First-principles data

At the LDA level, Ta2Si2CN4 [P-3m1] shows a formation energy of -1.2 eV/atom.
According to r2SCAN, Pb6SSe5 [P2/m] (remark: doubtful: it includes the strain energy of another functional's geometry) has a formation energy of -0.7 eV/atom.
According to r2SCAN, Mg5Ni3Sb [P2] (spin polarization neglected) has a formation energy of -0.2 eV/atom.
At the PBEsol level, Ir2RhAg [P3m1] shows a formation energy of 0.1 eV/atom.
According to r2SCAN, Zr3Nb2Ga4 [P63/mcm] has a formation energy of -0.6 eV/atom.
At the PBE+D3(BJ) level, ScAgP2S6 [P-31c] shows a formation energy of -0.8 eV/atom.
According to r2SCAN+D4, TaNbO5 [Cm] has a formation energy of -3.0 eV/atom.
According to r2SCAN, Na2(BF4)(BH4) [Amm2] has a formation energy of -1.8 eV/atom.
At the r2SCAN level, ordered Hf0.5Ti0.5O2 [Pnc2] shows a formation energy of -3.6 eV/atom. As measured, HfTiO4 (orthorhombic alpha-PbO2 type, disordered, Pbcn) has a formation enthalpy of -2034 kJ/mol (powder, 298 K, oxide-melt solution calorimetry with tabulated oxide enthalpies).
At the LDA level, BiSbSeTe2 [Pm] shows a formation energy of -0.2 eV/atom.
At the r2SCAN+D3(BJ) level, Al5InP4As2 [Cm] (remark: doubtful: it includes the strain energy of another functional's geometry) shows a formation energy of -0.6 eV/atom.
According to PBE, Be2Ti3N4 [R-3m] has a formation energy of -1.4 eV/atom.